NaBeN (P213, No. 198)
functional: r2SCAN
cell volume per atom: 9.6 Å³ per atom

C8H8Cl4N4Pt (Cmce, No. 64)
functional: r2SCAN+rVV10
average QTAIM charge of Pt: 1.19 e
average QTAIM charge of C: 0.55 e
average QTAIM charge of N: -1.25 e
average QTAIM charge of H: 0.14 e
average QTAIM charge of Cl: -0.44 e

Tl2SrVCl6 (R-3, No. 148)
functional: r2SCAN+U+rVV10
ΔE to next VB (same spin): 0.00 eV

Mg8Rh2Ga (C2/m, No. 12)
functional: r2SCAN
elastic constant C46: 6.9 GPa

HgBeTe2 (Cm), electrons
functional: r2SCAN+SOC
remark: The undoped crystal's own electrons and holes change the coefficient by 10 μV/K or more up to 10¹⁸ per cm³ at 900 K, and the second set's often at heavier doping and lower temperature too. Those values hang on the gap, and on giving electrons and holes the same relaxation time. r2SCAN usually makes a gap too narrow. HSE06 gives these bands a gap of 1.37 eV
thermopower at room temperature for a doping level of 1e+18 cm⁻³: -464 μV K⁻¹
thermopower at room temperature for a doping level of 1e+19 cm⁻³: -286 μV K⁻¹
thermopower at room temperature for a doping level of 1e+20 cm⁻³: -136 μV K⁻¹
thermopower at room temperature for a doping level of 1e+21 cm⁻³: -38 μV K⁻¹

layered double perovskite La2CuSnO6
functional: r2SCAN
G: 63.6 GPa
Young's modulus: 167 GPa
ν: 0.31
D_calc: 7.07 g cm⁻³
bulk modulus under hydrostatic loading: 147 GPa
universal elastic anisotropy index: 0.36

Ba2GaNbO6 (Fm-3m, No. 225)
functional: r2SCAN
ΔEf: -2.94 eV atom⁻¹

FeIrPt6 (I4/mmm), -1% biaxial strain in the (001) plane
functional: r2SCAN
net spin moment: 0.62 μ_B/atom

Sr3CaY3Se8 (R-3m, No. 166)
functional: r2SCAN+rVV10
strontium electric field gradient (Vzz): 1.91 ×10²¹ V/m²
asymmetry parameter of the electric field gradient at Sr: 0.69
magnitude of CQ(Sr): 14.1 MHz
highest-frequency Sr NQR line: 2.25 MHz
calcium electric field gradient (Vzz): 0.31 ×10²¹ V/m²
asymmetry parameter of the electric field gradient at Ca: 0.00

Cu3VTe2S2 (Cmm2, No. 35)
functional: r2SCAN
distance between the nearest vanadium and sulfur atoms: 2.21 Å
distance between the nearest copper and sulfur atoms: 2.29 Å
distance between the nearest vanadium and tellurium atoms: 2.55 Å

Ni2Cu8Zn (C2/m)
functional: r2SCAN
unscreened Drude plasma frequency ħω_p: 6.77 eV
lowest principal unscreened plasma frequency: 6.43 eV
lowest bulk plasmon energy: 10.67 eV
plasmonic FOM (−Re ε/Im ε) at 633 nm: 0.65
solar absorptance at zero transmittance: 29 %
visible light transmittance of a 10 nm film: 27 %

Ba7Sc6Al2O19 (P63/mmc, No. 194)
functional: r2SCAN
ΔEf: -3.44 eV atom⁻¹

Pm-3n V3Ge(100) on F-43m AlSb(110)
functional: r2SCAN+rVV10
remark: this method failed a lab check: work of separation
work of interfacial separation: 2.15 J/m²

YScMn2Si2C (Cm, No. 8)
functional: r2SCAN
elastic constant C44: 98.8 GPa
elastic constant C55: 80.9 GPa
elastic constant C66: 71.6 GPa
elastic constant C15: 16.2 GPa
elastic constant C25: -0.4 GPa
elastic constant C35: -7.3 GPa

Ni2AuAl (P4/mmm, No. 123)
functional: r2SCAN
elastic constant C11: 276 GPa
elastic constant C12: 129 GPa
elastic constant C13: 161 GPa
elastic constant C33: 260 GPa
elastic constant C44: 126 GPa
elastic constant C66: 95.1 GPa

ordered Hf0.75Zr0.25Sb0.5P0.5 (P3m1, No. 156)
functional: r2SCAN
Hf 5d contribution to N(EF) in states per eV per Hf atom: 0.38
Zr 4d contribution to N(EF) in states per eV per Zr atom: 0.41
Sb 5s contribution to N(EF) in states per eV per Sb atom: 0.006
Sb 5p contribution to N(EF) in states per eV per Sb atom: 0.035
P 3p contribution to N(EF) in states per eV per P atom: 0.021

CsTb7Ni4Cu12Si14As2 (P4/mmm, No. 123)
functional: r2SCAN
bulk elastic modulus: 96 GPa

hexagonal Ti (10-11)/tetragonal FePt (101) stack
functional: r2SCAN+rVV10
smallest cross-interface atomic separation: 2.34 Å

Pd3CuH4 (Pbam, No. 55), (120) surface
functional: r2SCAN
surface energy γ: 0.65 J/m²

NbF5 (niobium pentafluoride) (Pmc21, No. 26)
functional: r2SCAN+rVV10
ΔEf: -3.33 eV atom⁻¹
expt.: NbF5 (C2/m): formation enthalpy -1814 kJ/mol, or -3.133 eV per atom (at 298 K, by fluorine combustion calorimetry)

SrCuScSe2S (Cmcm), Li on Sr's site, in the growth that favours it most
functional: r2SCAN with HSE06 band edges
defect formation energy at mid-gap: 0.23 eV

NiAs-type barium oxide (P63/mmc, No. 194), -3% biaxial strain in the (10-10) plane, other dimensions held
functional: LDA
remark: doubtful
reciprocal of the direction-averaged inverse hole effective mass: 0.818 m_e

Zr3Ni2Ge4 (C2/m)
functional: r2SCAN
R at λ = 450 nm: 47 %
R at λ = 550 nm: 51 %
R at λ = 633 nm: 52 %
R at λ = 650 nm: 52 %

La4IrPTe2 (P2/m, No. 10)
functional: r2SCAN+rVV10
phosphorus electric field gradient (Vzz): -1.85 ×10²¹ V/m²
asymmetry parameter of the electric field gradient at P: 0.33